Calculated properties

formula & space group & system & theory & remark & result & experiment \\
\hline
a-GeSiS (atomic ratio Ge:Si:S = 37:24:39) & - & - & r2SCAN+rVV10 & a learned potential made the glass & mass per unit volume 3.215 g/cc; Young's modulus of elasticity 43.231 GPa; average coordination number 3.167; mean bond length 2.322 Å; ΔE_form -0.197 eV/atom & - \\
hexagonal PbCuGd & No. 194 & - & DFT-r2SCAN & - & magnetic moment 0.0 μ_B/atom & - \\
orthorhombic Y3GeTe2 & No. 71 & - & r2SCAN+rVV10 & - & real permittivity ε′ at 633 nm 8.3; imaginary part of the relative permittivity at 633 nm 9.0 & - \\
hexagonal KMnCO3F & No. 188 & - & r2SCAN+U & - & average spin moment per Mn atom including induced moments 5 μB & - \\
B2 ZrCo & No. 221 & - & AM05 & not the ground state & enthalpy of formation -0.3 eV/atom & formation enthalpy = -71.6 kJ/mol (298 K, direct synthesis calorimetry) \\
orthorhombic SnHg2Pd (110) surface & No. 64 & - & r2SCAN+rVV10 & - & specific surface energy 0.6 J/m2 & - \\
orthorhombic CuNaSe & No. 67 & (001)-plane biaxial strain: +2%, cell clamped out of plane & DFT-r2SCAN & doubtful: it relaxed to a cell whose proportions differ from the given one's by over 8% & absorption edge at α = 10 μm⁻¹ 3.224 eV; reflectivity R(λ = 589 nm) 16.79 %; optical constant n at 589 nm 2.389; k at 589 nm 0.000; optical constant n at 193 nm 1.479; k at 193 nm 1.398 & - \\
monoclinic ordered Cs2Mg0.5Cd0.5Pb & No. 12 & - & r2SCAN shifted to the HSE06 gap + spin-orbit coupling & - & n(0) 3.41; electronic part of the relative permittivity (εel) 11.6; optical constant n at 589 nm 2.79; double refraction at long wavelengths 0.798; 589 nm birefringence 0.680; direct absorption onset at α = 1 μm⁻¹ 0.73 eV & - \\
TiPd3Zn & C2/m & - & DFT-r2SCAN & - & Ti 3d partial density of states at the Fermi level per eV per Ti atom 1.04; Pd 4d partial density of states at the Fermi level per eV per Pd atom 0.17; Zn 3d partial density of states at the Fermi level per eV per Zn atom 0.009 & - \\
monoclinic C19H16ClNO3 & No. 4 & - & r2SCAN+rVV10 & - & Cl quadrupolar coupling constant CQ (absolute value) 68.5 MHz; highest NQR transition frequency for Cl 34.3 MHz & - \\
tetragonal AlNi6Ti & No. 123 & - & DFT-r2SCAN & - & resistivity–mean free path product along the worst axis 21.3 ×10⁻¹⁶ Ω m²; current spin polarisation P -4 % & - \\
cubic Hf3N4 & I-43d & at 600 K & DFT-r2SCAN & - & median group velocity vg of the heat carriers 2.0 km s⁻¹ & - \\
delafossite AlCuO2 & No. 166 & - & DD-RSH-CAM with spin-orbit coupling & - & calculated electronic band gap 4.3 eV & - \\
HfRu2Ge & Fm-3m & Al substituting for Ge, 1 in 8 & DFT-r2SCAN & - & lattice constant a 6.218 Å; average distance from the impurity site to the 8 nearest atoms 2.695 Å; change in average atomic volume 0.152 % & - \\
rhombohedral Ga4HgAs4Se (11-20) surface & No. 160 & outermost layer Ga4HgAs4Se, subsurface Ga4HgAs4Se, from the bulk band edges & DFT-HSE06 & - & surface IP 5.3 eV & - \\
orthorhombic AlCuAgNi & No. 47 & - & DFT-HSE06 & - & N(E) within ~0.2 eV of EF 0.288 states/eV per atom; mean Fermi velocity ⟨vF⟩ 8.935 10⁵ m/s & - \\
C15H13N5O & P-1 & - & r2SCAN+rVV10 & - & energy above the ground-state hull 449 meV per atom; E_coh 4.90 eV/atom; crystal density 1.44 g/cc & - \\
monoclinic CuCsTe3 & No. 15 & - & r2SCAN+rVV10 & - & mean atoms-in-molecules (AIM) charge on Cs 0.76 e; mean atoms-in-molecules (AIM) charge on Cu 0.19 e; mean atoms-in-molecules (AIM) charge on Te -0.32 e & - \\
triclinic CrGaF3 & No. 2 & - & r2SCAN+U+rVV10 & - & maximum local spin magnetic moment μ_spin within a sphere 2.90 μB & - \\
SrNi2Fe(PO4)3 & Imma & (110) surface, ending in half a plane of Fe over O & r2SCAN+U & - & specific surface energy 1.0 J/m2 & - \\
triclinic C4H7N8NaO3 & No. 2 & - & r2SCAN+rVV10 & - & atomic volume 9 A^3/atom & volume = 10.25 Å³/atom (298 K, diffraction) \\
monoclinic RbErSeO3Cl2 & No. 14 & - & DFT-r2SCAN & - & second-order elastic constant C44 5.2 GPa; second-order elastic constant C55 8.7 GPa; second-order elastic constant C66 15.8 GPa; second-order elastic constant C15 -2.1 GPa; second-order elastic constant C25 0.9 GPa; second-order elastic constant C35 2.4 GPa & - \\
orthorhombic Cr2Ca3O7 & No. 36 & - & r2SCAN+U & - & energy above the ground-state hull 35 meV per atom; crystal density 4.13 g/cc & - \\
SrVCoAs2 & I-4m2 & - & DFT-HSE06 & - & calculated single-spin-channel band gap 1.07 eV & - \\
Ti5Si3(10-10) on an Y2O3(110) substrate & - & - & r2SCAN+rVV10 & this method failed a lab check: work of separation & work of separation 2.10 J/m2 & - \\
zinc-blende BeS & F-43m & self-trapped electron & DFT-r2SCAN & no self-trapped carrier was found & trapping energy E_trap 0.00 eV & - \\
orthorhombic Ni5Co7 & No. 25 & - & DFT-r2SCAN & - & resistivity–mean free path product along the worst axis 10.7 ×10⁻¹⁶ Ω m²; current spin polarisation P 71 % & - \\
Pd3B(001) on a Sr2Ta2O7(010) substrate & - & - & r2SCAN+rVV10 & this method failed a lab check: work of separation & work of separation 1.03 J/m2 & - \\
K3AuO(110) on an AlF3(01-12) substrate & - & - & r2SCAN+rVV10 with HSE06 band edges & - & ΔEv (K3AuO relative to AlF3) 9.29 eV; ΔEc (K3AuO relative to AlF3) -0.05 eV & - \\
tetragonal ordered CdTe0.25Se0.25S0.5 & No. 121 & - & r2SCAN+rVV10 & - & enthalpy of formation -0.7 eV/atom & - \\
hexagonal KAs4O6I & No. 191 & - & SCAN+rVV10 & - & atomic volume 18 A^3/atom & volume = 18.35 Å³/atom (diffraction) \\
orthorhombic CrBa3O6 & No. 36 & - & DFT-r2SCAN & - & electronic part of the relative permittivity (εel) 3.99; frequency of the softest optical mode at the Brillouin-zone center 36 cm-1; frequency of the highest optical mode at the Γ point (LO–TO splitting included) 930 cm-1; lowest polar transverse optical phonon frequency ωTO 58 cm-1; static birefringence Δn(0) 0.801 & - \\